Simulation summary

r2SCAN shifted to the HSE06 gap predicts that LiCrHfSe4 (P2/m) has a refractive index n (λ → ∞) of 2.97, an ε_inf of 8.83, a real part of the complex refractive index at 589 nm of 3.87, a birefringence Δn at long wavelengths of 0.524, a birefringence Δn at 589 nm of 1.215 and a lowest photon energy with direct absorption coefficient α_dir ≥ 1 μm⁻¹ of 1.58 eV. When LiZnPS4 (I-4) is measured, the optical gap is 3.38 eV (at an unstated temperature). GW (G0W0@r2SCAN) gives LiZnPS4 (I-4) a calculated smallest direct band-gap energy Eg,dir of 5.04 eV, a Z factor at the valence band edge of 0.77, a quasiparticle residue at the bottom of the conduction band of 0.80, a calculated band gap with SOC of 4.63 eV and a calculated minimum direct band gap with spin-orbit coupling of 5.04 eV. DFT-HSE06 predicts that carbon interstitial migration in zircon-type hafnium(IV) silicate (-2 charge state) has a migration energy barrier along the [1 0 0] direction of 1.37 eV. r2SCAN with HSE06 band edges predicts that a vacant phosphorus site in PtSi3P2 (P1) (site 1a: 0.94 0.56 0.6) has a free-to-bound emission linewidth at 300 K (hole capture in charge state -1) of 0.25 eV. DFT-HSE06 gives Sb2Te2S (R-3m) a calculated smallest direct band-gap energy Eg,dir of 0.46 eV, a calculated band gap with SOC of 0.15 eV and a calculated minimum direct band gap with spin-orbit coupling of 0.15 eV. r2SCAN+rVV10 with HSE06 band edges predicts that Cr2O3(0001) on InP(111)A, lattice match 2 has a valence band offset (Cr2O3 relative to InP) of -2.20 eV and a conduction band offset (Cr2O3 relative to InP) of 0.966 eV. r2SCAN + spin-orbit coupling predicts that holes in SbOF3 (P-1) (remark: The holes are so heavy that they may hop rather than move in bands, which the calculation assumes) has a peak τ-scaled power factor σS²/τ at 300 K of 5.1 ×10¹⁰ W/(m K² s), a peak τ-scaled power factor σS²/τ at 600 K of 5.5 ×10¹⁰ W/(m K² s) and a peak τ-scaled power factor σS²/τ at 900 K of 5.1 ×10¹⁰ W/(m K² s). DFT-r2SCAN gives LaRu4P4 (P4/mmm) a stiffness coefficient c11 of 266 GPa, a stiffness coefficient c12 of 134 GPa, a stiffness coefficient c13 of 86.3 GPa, a stiffness coefficient c33 of 158 GPa, a stiffness coefficient c44 of 20.4 GPa and a stiffness coefficient c66 of 139 GPa. DFT-HSE06 gives CaLaAl3O7 (P2_1) a volume per atom of 13.1 Å^3/atom. DFT-PBEsol predicts that Ti4InSnC2 (P-6m2) has a minimum optical phonon frequency ω_min at the Γ point (imaginary modes negative) of 69.04 cm^-1, a phonon resistivity ρph perpendicular to c at T = 300 K of 12.96 μΩ-cm, a phonon-limited resistivity along the c axis at 300 K of 36.98 μΩ-cm, an e-ph coupling constant of 0.192 and a 300 K electron mean free path of 11.30 nm. r2SCAN+U gives TlSn2MoF8 (P-1) an average electron effective mass of 0.68 m_0. r2SCAN+rVV10 predicts that C12H12AgK5N2O22S4 (P-1) has a stiffness coefficient c44 of 19.7 GPa, a stiffness coefficient c55 of 9.6 GPa, a stiffness coefficient c66 of 11.5 GPa, a stiffness coefficient c14 of 1.5 GPa, a stiffness coefficient c15 of 1.1 GPa and a stiffness coefficient c16 of -2.5 GPa. r2SCAN + spin-orbit coupling gives mobile holes (h⁺) in calcium magnesium diphosphate (P-1) (remark: The holes are so heavy that they may hop rather than move in bands, which the calculation assumes) a Seebeck coefficient (1e+18 cm⁻³ doping, 300 K) of 755 μV/K, a Seebeck coefficient (1e+19 cm⁻³ doping, 300 K) of 556 μV/K, a Seebeck coefficient (1e+20 cm⁻³ doping, 300 K) of 358 μV/K and a Seebeck coefficient (1e+21 cm⁻³ doping, 300 K) of 156 μV/K. DFT-r2SCAN gives MgNb2Si (P4_2/n) a ρ of 5.65 g/cm³, an energy relative to competing phases of 215 meV per atom, a cohesive energy (E_coh) of 5.09 eV atom⁻¹ and a DOS at EF of 0.54 per eV per atom. Experiment gives LiCuIn2Se4 (alloy, I-42d) a band gap of 1.5 eV. HSE06+D3 gives LiCuIn2Se4 (I-4) a calculated smallest direct band-gap energy Eg,dir of 1.72 eV, a calculated band gap with SOC of 1.62 eV, a ρ of 5.29 g/cm³ and an energy relative to competing phases of 3 meV per atom. DFT-r2SCAN predicts that the (001) surface of CsBaPO4 (P21/m) has an E_vac − E_VBM of 4.36 eV.